Simulation summary

DFT (PBE) run on wurtzite-stannite Li2CdGeS4 finished: volume = 21.9 Å³ per atom [lab value: volume 21.10 Å³/atom (296 K, diffraction)]
HSEsol run on Be5 S1 Te4 (R3m, no. 160), +2% biaxial strain in the (10-10) plane, other dimensions held finished: theoretical band gap = 2.27 eV
DFT (r2SCAN) run on Sr3La4C14 (Immm) finished: net magnetic moment = 0.00 μB per atom
r²SCAN+D4 run on chalcostibite CuSbS2 (Pnma, no. 62) finished: formation energy = -0.33 eV per atom [lab value: formation enthalpy -126.9 kJ/mol, or -0.3288 eV/atom (powder, 298 K, EMF with a Cu+ solid electrolyte)]
r²SCAN+rVV10 run on Ca2Ta2O7(110) [Fd-3m] on top of PbS(110) [Fm-3m] finished: work of separation = 0.541 J/m², shortest distance across = 2.27 Å, interface dipole = -1.19 eV
DFT (r2SCAN) run on Mg2Ga3 (P4/mbm) finished: field gradient Vzz (Mg) = 0.79 ×10²¹ V/m², field gradient's asymmetry (Mg) = 0.32, quadrupole coupling size (Mg) = 3.78 MHz, highest NQR line (Mg) = 1.11 MHz
DFT (r2SCAN) run on Ba2 O8 Sn3 (C2/m, no. 12), +1.5% biaxial strain in the (001) plane finished: lowest optical phonon at the zone centre (negative if imaginary) = 95.43 cm⁻¹
r²SCAN+rVV10 run on Rh(111)/ZnF2(110) interface finished: spacing = 2.08 Å
DFT (r2SCAN) run on Au2 La1 (I41/amd, no. 141) finished: states at Fermi level with spin-orbit coupling = 0.48 per eV per atom
r²SCAN with HSE06 band edges run on chalcopyrite ZnGeAs2, Ge_i defect finished: zero phonon line (electron capture at charge +1) = 0.54 eV, relaxation energy (electron capture at charge +1) = 0.69 eV
r²SCAN+rVV10 run on Pd1 S6 Ti2 (P-1, no. 2) finished: layer thickness between outermost nuclei = 3.49 Å, layer spacing in the crystal = 5.55 Å, shortest contact between layers = 3.18 Å
r²SCAN+SOC run on F3 Y1 (P63/m, no. 176), electrons in the conduction band finished: Seebeck coefficient at 300 K (doping 1e+18 per cm³) = -579 μV/K, Seebeck coefficient at 300 K (doping 1e+19 per cm³) = -382 μV/K, Seebeck coefficient at 300 K (doping 1e+20 per cm³) = -193 μV/K, Seebeck coefficient at 300 K (doping 1e+21 per cm³) = -65 μV/K
DFT (r2SCAN) run on Au4 Pd3 Pt1 (I4/mmm, no. 139) finished: reflectance (450 nm) = 52 %, reflectance (550 nm) = 58 %, reflectance (633 nm) = 63 %, reflectance (650 nm) = 64 %
DFT (r2SCAN) run on BaCu2O2 (I41/amd) finished: formation energy = -1.50 eV per atom
r²SCAN+rVV10 run on B1 F1 Se1 (R3m, no. 160) finished: isochoric specific heat at 298 K = 0.509 J/(g K)
DFT (PBEsol) run on La1 Si1 Zn1 (P-6m2, no. 187), +1% biaxial strain in the (0001) plane finished: lowest optical phonon at the zone centre (negative if imaginary) = 113.3 cm⁻¹